- tetragonal KMgPO₄ (space group #82): DFT (r2SCAN) volume 15.5 Å³/atom
- rhombohedral Li₃AuSn (space group #160): r2SCAN+rVV10 volume 16.3 Å³/atom
- TiMo8Pt (space group Pmma): DFT (PBE) volume 15.8 Å³/atom
- FeCl3 (space group C2/c): r2SCAN+rVV10 volume 24.8 Å³/atom; vs experimental value: FeCl3 (R-3): volume = 23.12 Å³/atom (diffraction)
- trigonal WNb₂ (space group #164): SevenNet-0 (machine-learned potential) volume 17.5 Å³/atom
- bcc Na, pressure: 4 GPa: revTPSS volume 27.3 Å³/atom; vs experimental value: Na (Im-3m) at ambient pressure: volume = 39.49 Å³/atom (293 K, diffraction)
- tetragonal TiTa₃Co₈ (space group #115), biaxially strained by -1% in the (001) plane: DFT (PBEsol) volume 11.9 Å³/atom
- orthorhombic PtGaAl (space group #35): DFT (r2SCAN) volume 16.9 Å³/atom
- PdAl (space group P213): DFT (PBEsol) volume 14.3 Å³/atom
- Rb2BrCl (space group P4/mmm): revPBE+D3(BJ) volume 40.2 Å³/atom
- monoclinic Pb₂Bi₂O₅ (space group #12): r2SCAN+rVV10 volume 18.2 Å³/atom
- rhombohedral GeSbTe₂ (space group #166): DFT (r2SCAN) volume 28.6 Å³/atom